Calculated properties

| compound | symmetry | system | method | remark | result | experiment |
|---|---|---|---|---|---|---|
| cubic TiPtGe(110)/monoclinic ZrS3(001) interface | - | - | r2SCAN+rVV10 | - | work of interfacial separation 1.52 J m-2; minimum atom–atom distance between film and substrate 2.28 Å; interface dipole Δ -0.40 eV | - |
| ZnNiGe2O6 | C2/c, #15 | - | HSE | - | formation energy -1.64 eV atom⁻¹ | - |
| PtGe | C2/m, #12 | - | r²SCAN | - | formation energy -0.37 eV atom⁻¹ | PtGe (Pnma): formation enthalpy = -90.79 kJ/mol, or -0.4705 eV/atom (direct synthesis calorimetry) |
| Sc5Al | Cmmm, #65 | - | r²SCAN | - | G 41 GPa; Young's modulus 101 GPa | - |
| L12 TiAl3 | Pm-3m | (100) surface, ending in 2 Al over TiAl | r²SCAN | - | workfunction 4.28 eV | - |
| Y3Al5O12 garnet | - | aluminum-site titanium (Ti(Al)), 16a site at (0, 0, 0) | r2SCAN with HSE06 band edges | - | unpaired electron count at charge +1 0.00; unpaired electron count at charge 0 1; unpaired electron count at charge -1 2 | - |
| BaSrUNiO6 | F-43m, #216 | - | r²SCAN | - | shear modulus (VRH average) 56.80 GPa; VRH Young's modulus 148.8 GPa; highest phonon frequency at q = 0 for the cell used in the calculation 742.7 cm^-1; highest spin magnetic moment among all atomic sites 1.608 Bohr magnetons; Hill-averaged Poisson ratio 0.309; v_L (polycrystal) 5.311 km s⁻¹ | - |
| β-Ga2O3 | C2/m, #12 | carbon–lithium defect pair (C(O)–Li(Ga)) | r²SCAN | C_O–Li_Ga(0) has rearranged away from the named sites; C_O–Li_Ga(-1) has rearranged away from the named sites | metastable E(0/-) - E_VBM 2.42 eV | - |
| MgPtIn | F-43m, #216 | (110) surface, 8.9 Å slab | mBEEF | doubtful: it includes the strain energy of another functional's geometry | surface energy γ 0.94 J m-2 | - |
| ThN | - | (001) film, approximately 13 Å thick, with Ti on the outermost Th sites | HSE | - | workfunction 3.36 eV | - |
| BiPd2O4 | P-1, #2 | holes | HSE06 + SOC | - | maximum power factor divided by relaxation time at 300 K 34 ×10¹⁰ W/(m K² s); maximum power factor divided by relaxation time at 600 K 53 ×10¹⁰ W/(m K² s); maximum power factor divided by relaxation time at 900 K 64 ×10¹⁰ W/(m K² s) | - |
| BaSm2NiO5 | Immm | - | r2SCAN+U | - | mean vibrational wavenumber of the Ba sublattice 87 cm^-1; mean vibrational wavenumber of the Sm sublattice 152 cm^-1; mean vibrational wavenumber of the Ni sublattice 222 cm^-1; mean vibrational wavenumber of the O sublattice 365 cm^-1 | - |
| Sc5PtGa4 | P4/mmm, #123 | - | r²SCAN | - | ε″ (interband, 0.5 eV) 27; ε″ (interband, 0.75 eV) 30; ε″ (interband, 1 eV) 44; ε″ (interband, 1.25 eV) 43; ε″ (interband, 1.5 eV) 34; ε″ (interband, 2 eV) 22 | - |
| half-Heusler YPtSb | - | using the r²SCAN-relaxed structure | r2SCANh | - | calculated energy band gap 0.87 eV | band gap = 0.16 eV (high-temperature resistivity) |
| ScGa2MoO6 | C2/c, #15 | at a temperature of 300 K | r2SCAN+U | - | κ_ph 21 W m-1 K-1; monoisotopic lattice thermal conductivity 21 W m-1 K-1; phonon thermal conductivity κ_ph in grains of size 100 nm 9.3 W m-1 K-1; lattice thermal diffusivity 7.9 mm²/s; isochoric heat capacity per unit volume 2.60 MJ/(m³ K); anharmonic phonon linewidth as a percentage of phonon frequency (weighted by heat capacity) 0.79 | - |
| Ba2FeSbO6 | Fm-3m, #225 | - | r2SCAN+U | - | calculated minimum vertical gap between the valence and conduction bands 2.45 eV; calculated band gap including spin-orbit coupling 2.35 eV | - |
| Cs3Dy2ScTe6 | C2/m, #12 | - | r2SCAN+rVV10 | - | effective mass of electrons along the crystallographic a axis 0.46 m_e; electron effective mass along b 0.47 m_e; conduction-band effective mass normal to the (001) plane 0.70 m_e | - |
| Hf2AuSb3 | P-4m2, #115 | - | r²SCAN | - | spectral width of the hyperbolic regime 0.00 eV; ⟨ε_2^inter⟩ (800–2500 nm) 26 | - |
| a-Hf–Ba–Ti–O (18.5 at.% Hf, 15.4 at.% Ba, 4.6 at.% Ti and 61.5 at.% O) | - | - | r2SCAN+rVV10 | a learned potential made the glass | mass density ρ_m 6.86 g/cm^3 | - |
| Sc3Ru2Ag | P4/mmm, #123 | - | r²SCAN | - | formation energy -0.56 eV atom⁻¹ | - |
| LaInS3 | Pnma, #62 | lanthanum-site zirconium (Zr(La)), defect formation energy minimized over growth conditions | r2SCAN with HSE06 band edges | further charges may be stable | defect formation enthalpy with the Fermi energy at midgap 1.79 eV | - |
| K2AgSb | Cmcm, #63 | - | r2SCAN+rVV10 | - | calculated minimum vertical gap between the valence and conduction bands 1.61 eV; calculated band gap including spin-orbit coupling 1.37 eV | - |
| hungchaoite (MgB4O5(OH)4·7H2O) | - | - | r2SCAN+rVV10 shifted to the HSE06 gap | - | lowest photon energy with direct absorption coefficient α_dir ≥ 1 μm⁻¹ 7.88 eV; calculated absorption onset energy minus bandgap 0.73 eV; lowest photon energy with direct absorption coefficient α_dir ≥ 10 μm⁻¹ 9.15 eV; direct contribution to the absorption coefficient at 589 nm 0.00 per μm; ideal solar cell efficiency η (thickness L = 0.5 μm, direct absorption) 0.0 % | - |
| MgNiP2O7 | P-1, #2 | - | r2SCAN+U | - | mass-specific isochoric heat capacity at 298 K 0.686 J g⁻¹ K⁻¹ | - |